{"compound": "Zn3PtY3Si2", "space_group": "No. 189", "method": "r²SCAN", "average Bader charge of Y [e]": 1.65, "average Bader charge of Pt [e]": -1.75, "average Bader charge of Zn [e]": 0.00, "average Bader charge of Si [e]": -1.60}
{"compound": "GaFeMn4", "space_group": "No. 12", "method": "r²SCAN", "energy gain of noncollinear order over the lowest collinear state [meV per magnetic atom]": 0.0, "noncollinear stabilization energy with the crystal structure held fixed [meV per magnetic atom]": 0.0, "energy lowering from the most stable planar or collinear to a non-coplanar spin structure [meV per magnetic atom]": 0.0, "E(trial's own order) − E(lowest order found, collinear or not) [meV per magnetic atom]": 0.0, "net magnetisation per magnetic atom with non-collinear spins allowed [μB]": 0.00, "net magnetization μ₀M with unconstrained spin directions [T]": 0.00}
{"compound": "AsScSeTe2", "space_group": "No. 166", "method": "optPBE-vdW", "average volume per atom [Å^3/atom]": 29}
{"compound": "I-42d ZnSnP2(101)/I-42d CuInS2(101) stack, coincidence cell 2", "method": "r2SCAN+rVV10", "remark": "this method missed its lab check", "conduction band offset (ZnSnP2 relative to CuInS2) [eV]": 0.96}
{"compound": "C4H16N2O10", "space_group": "No. 2", "method": "r2SCAN+rVV10", "energy above the ground-state hull [meV per atom]": 358, "E_coh [eV per atom]": 3.93, "D_calc [g/cm3]": 1.68}
{"compound": "TaTi2Se6", "space_group": "No. 12", "method": "r2SCAN+rVV10", "second-order elastic constant C11 [GPa]": 44.4, "second-order elastic constant C12 [GPa]": 18.3, "second-order elastic constant C13 [GPa]": 40.2, "second-order elastic constant C22 [GPa]": 127, "second-order elastic constant C23 [GPa]": 20.2, "second-order elastic constant C33 [GPa]": 64.6}
{"compound": "Sr5V3O13", "space_group": "P-6", "method": "HSE", "calculated band gap Eg [eV]": 3.8}
{"compound": "MnRbS2", "space_group": "No. 119", "method": "PET-OMat-S (machine-learned potential)", "remark": "not the ground state", "bulk modulus B0 [GPa]": 30}
{"compound": "TaNbAs4", "space_group": "P2/m", "system": "1 + 1 superlattice", "method": "r²SCAN", "average volume per atom [Å^3/atom]": 18}
{"compound": "Ir6CrW", "space_group": "No. 187", "method": "r²SCAN", "average chromium spin moment with its induced spin polarisation included [μB]": 1.4}
{"compound": "LaY4Se5", "space_group": "C2/m", "method": "r²SCAN", "second-order elastic constant C11 [GPa]": 108, "second-order elastic constant C12 [GPa]": 79.7, "second-order elastic constant C13 [GPa]": 55.1, "second-order elastic constant C22 [GPa]": 126, "second-order elastic constant C23 [GPa]": 36.5, "second-order elastic constant C33 [GPa]": 151}
{"compound": "tellurium trioxide", "space_group": "No. 167", "system": "-2.4% [0001] uniaxial strain", "measured": "unstrained TeO3 (R-3c): band gap = 3.1 eV (reanalysis of a published diffuse reflectance spectrum)", "method": "HSE", "calculated band gap Eg [eV]": 3.1}
{"compound": "Ga2PtCo", "space_group": "No. 123", "method": "r²SCAN", "m(Co) [μB]": 1.10, "m(Pt) [μB]": 0.06}
{"compound": "MgO", "space_group": "Fm-3m", "system": "S on O's site", "method": "HSE", "remark": "further charges may be stable", "(+4/+1) CTL above the VBM [eV]": 0.46, "(+4/+1) CTL below the CBM [eV]": 6.08, "(+1/0) CTL above the VBM [eV]": 0.65, "(+1/0) CTL below the CBM [eV]": 5.89}
{"compound": "AuCu4Tb(100) surface", "space_group": "No. 216", "system": "top layer 2 Cu, then Au", "method": "r²SCAN", "work function φ [eV]": 4.2}
{"compound": "BeNaAs", "space_group": "No. 194", "method": "GGA-PBEsol", "lowest optical-branch frequency at the BZ center (negative for an imaginary mode) [cm⁻¹]": 67.01}